According to DFT-r2SCAN, CaAg4Ga in F-43m has a heat of formation of -0.12 eV per atom.
According to r2SCAN+rVV10, the Ag interstitial in Hg3BeTe4 in P-43m has a ΔV on adding one Ag atom of 21.1 Å3 and an Ag-induced change in net cell magnetic moment (one atom added) of 0.00 μ_B.
At the DFT-r2SCAN level, MgIrZn2 in Fm-3m shows a small-sphere absorption in water over the 400–700 nm range of 23 μm²/μm³ and a small-sphere absorption in water over the 700–1350 nm range of 4.6 μm²/μm³.
According to rev-vdW-DF2, GaCl3 in P-1 (at 8 GPa) has a mean atomic volume of 19.7 Å³/atom. In the lab, GaCl3 (C2/m) at ambient pressure shows a volume of 29.31 Å³/atom (diffraction).